Simulation summary

Q: What does HSE06 give for Ge<sub>2</sub>Br (space group P-3m1, No. 164)?
A: The computed direct band gap is 0.92 eV.

Task: estimate the r²SCAN result for cubic NaTaO3 (space group Pm-3m) (+3% uniaxial strain along [001]) (remark: without LO-TO splitting).
Answer: maximum zone-center phonon frequency (no LO-TO splitting) 593 cm-1

Q: What does PBE give for the (11-20) surface of w-BN (space group P63mc) (5.1 Å film)?
A: The computed VBM–CBM gap is 3.93 eV.
Experimentally, bulk BN (hexagonal, P63/mmc) has a band gap of 6.4 eV (approximate).

Task: estimate the r²SCAN+rVV10 with independent particles and HSE06's gap, at long wavelengths result for cesium dibromochloride (space group P2/m, No. 10) (gap: HSE06, wavelength: 589, thickness: 500).
Answer: static refractive index in the independent-particle approximation 2.05 and zero-frequency birefringence at the independent-particle level 0.724

Q: What does PBEsol, for the best-conducting or the mean polarisation give for AuSb<sub>8</sub> (space group P-3m1, No. 164) (wavelength: 633, thickness: 10) (remark: above a zero of ε1 at 0.39 eV that is too damped to count)?
A: The lowest plasmon energy (best-conducting or mean polarization) is 15.97 eV.

Task: estimate the r²SCAN result for Ga<sub>4</sub>Co<sub>4</sub>Ge (space group R-3m, No. 166).
Answer: mass density 8.68 g/cm^3, signed distance to the hull of all other phases (positive above) 28 meV atom⁻¹, E<sub>coh</sub> per atom 3.94 eV/atom and density of states at the Fermi level 0.28 per eV per atom

Task: estimate the r²SCAN+rVV10 result for Mg<sub>2</sub>Sb (space group P-3m1, No. 164).
Answer: atomic volume 29.7 Å³ per atom

Q: What does r²SCAN+U give for Al<sub>3</sub>CoO<sub>6</sub> (space group R3, No. 146)?
A: The atomic volume is 8.5 Å³ per atom.

Q: What does LDA give for Bi in Si(001) under −2% strain exposed to Cl at Δμ_Cl = −0.42 eV?
A: The surface free energy is 0.772 J/m², the clearing potential Δμ<sub>clear</sub> is -0.995 eV, the mean surface stress is 0.578 N/m, the phase-boundary distance is 0.58 eV and the segregation energy (E<sub>segr</sub>) is -1.90 eV.

Q: What does r²SCAN give for Y4InN5 (space group R-3m)?
A: The ΔH<sub>f</sub> is -1.55 eV/atom.

Task: estimate the LDA result for tetragonal germanium dioxide ((100)-plane biaxial strain: +3%).
Answer: atomic volume 9.6 Å³ per atom
In the lab, unstrained GeO2 (P42/mnm) shows a volume of 9.22 Å³/atom (diffraction).

Task: estimate the r²SCAN+rVV10 result for Rb<sub>3</sub>BP<sub>2</sub> (space group Immm, No. 71).
Answer: atomic volume 32.3 Å³ per atom
In the lab, Rb3BP2 (C2/c) shows a volume of 32.33 Å³/atom (diffraction).

Q: What does PBEsol give for Ta<sub>2</sub>ScYO<sub>8</sub> (space group P1, No. 1)?
A: The direction-averaged optical dielectric constant is 5.118 and the long-wavelength index of refraction (isotropic average) is 2.262.

Q: What does r²SCAN give for LaLiOTe (space group P4/nmm, No. 129)?
A: The ΔH<sub>f</sub> is -2.51 eV/atom.

Task: estimate the PBE result for HfCu<sub>2</sub>Li<sub>2</sub>Se<sub>4</sub> (space group Pban, No. 50).
Answer: mass density 5.16 g/cm^3 and E<sub>coh</sub> per atom 3.86 eV/atom

Q: What does r²SCAN+rVV10 give for CrCdCs<sub>2</sub>Cl<sub>6</sub> (space group P4/mmm, No. 123)?
A: The maximum on-site magnetic moment is 3.47 Bohr magnetons, the magnetisation μ<sub>0M</sub> is 0.17 T, the modulus of the electron spin polarization P(E<sub>F</sub>) is 100 % and the energy of the lowest non-ferromagnetic order relative to the ferromagnetic state is 11.3 meV per magnetic atom.

Q: What does PBEsol give for the (11-20) surface of wurtzite ZnS (space group P63mc) (5.7 Å film)?
A: The surface ionization energy is 6.23 eV.
In experiments on ZnS (phase not stated), the surface ionisation energy is 7.5 eV (photothreshold).

Task: estimate the HSE06 result for CuLuPbSe<sub>3</sub> (space group Cmcm, No. 63).
Answer: computed VBM–CBM gap 1.86 eV

Task: estimate the PBEsol result for Heusler AlCu<sub>2</sub>Zr (space group Fm-3m, No. 225).
Answer: near-Fermi-level density of states (DOS, window half-width ≈ 0.2 eV) 0.311 states/eV per atom, Fermi-surface average of v<sub>F</sub> 7.181 10⁵ m/s, polycrystalline shear modulus in the Voigt-Reuss-Hill approximation 52.07 GPa, VRH-averaged elastic modulus E 139.2 GPa, elastic stiffness coefficient c<sub>11</sub> 187.9 GPa and elastic stiffness coefficient c<sub>12</sub> 119.7 GPa

Task: estimate the r²SCAN result for Li4Pt3AuH4 (space group P4/mmm).
Answer: intrinsic (phonon-limited) resistivity along the easy transport direction at 300 K 2.41 micro-ohm cm, resistivity anisotropy ρ<sub>max</sub>/ρ<sub>min</sub> 2.26, Ziman resistivity ρ<sub>e</sub>-ph at T = 77 K (r²SCAN) 0.50 micro-ohm cm, r2SCAN phonon-limited TCR at 300 K 0.555 % per K, electron transport lifetime τ<sub>tr</sub> at 300 K (Drude model, r2SCAN) 22.8 fs and plasma energy ħω_p (r2SCAN) 7.48 eV

Q: What does LDA give for an atomically thin sheet of GeBiSbSe<sub>4</sub> (space group R3m, No. 160) (layer number N = 1)?
A: The cleavage energy is 0.34 J/m².

Q: What does r²SCAN give for ZnCa (space group Pm-3m, No. 221)?
A: The atomic volume is 24.4 Å³ per atom.

Task: estimate the r²SCAN result for MnThAsN (space group P4/nmm, No. 129).
Answer: computed direct band gap 1.12 eV

Q: What does r²SCAN+U give for Li<sub>7</sub>Co<sub>3</sub>O<sub>10</sub> (space group C2/m, No. 12)?
A: The computed VBM–CBM gap is 1.53 eV.

Q: What does r²SCAN+rVV10 with independent particles and HSE06's gap, where absorption reaches 1 per μm give for GaScCs<sub>2</sub>Br<sub>6</sub> (space group Fm-3m, No. 225)?
A: The photon energy at which the absorption coefficient reaches 1 μm⁻¹ is 3.47 eV.

Task: estimate the the RPA on the volume (on PBEsol's orbitals) result for Ca<sub>3</sub>BN<sub>3</sub> (space group P4/mmm, No. 123).
Answer: V<sub>0</sub> (RPA) 14.75 Å³ per atom
Measurements on it find a volume of 14.78 Å³/atom (diffraction).

Task: estimate the r²SCAN result for GaNa<sub>9</sub>S<sub>6</sub> (space group I-4, No. 82).
Answer: net magnetization 0.00 μ_B/atom

Task: estimate the PBE result for dimolybdenum carbide (space group Pnnm, No. 58).
Answer: atomic volume 12.5 Å³ per atom

Task: estimate the WC result for the W<sub>3</sub>V (010) surface (space group Cmmm, No. 65) (8.9 Å thin film) (remark: doubtful: it includes the strain energy of another functional's geometry).
Answer: specific surface energy 3.40 J/m²

Q: What does HSE03 give for anatase-type SnO2 (space group I41/amd)?
A: The computed minimum direct energy gap is 3.384 eV.
In experiments on SnO2 (P42/mnm), the band gap is 3.5 eV (n-type electrode).

Q: What does r²SCAN give for NiAs-type PtSn (space group P63/mmc) (-3.6% biaxial strain in the (0001) plane)?
A: The ab-plane electron-phonon resistivity at 300 K is 8.227 micro-ohm cm, the c-axis resistivity due to electron-phonon scattering at 300 K is 14.73 micro-ohm cm, the λ is 0.443 and the 300 K electron mean free path is 12.13 nm.

Q: What does r²SCAN with independent particles and r²SCAN's gap, where absorption reaches 1 per μm give for GaBaSiH (space group P3m1, No. 156) (remark: by direct transitions alone, 0.51 eV above the indirect gap)?
A: The photon energy at which the absorption coefficient reaches 1 μm⁻¹ is 1.28 eV.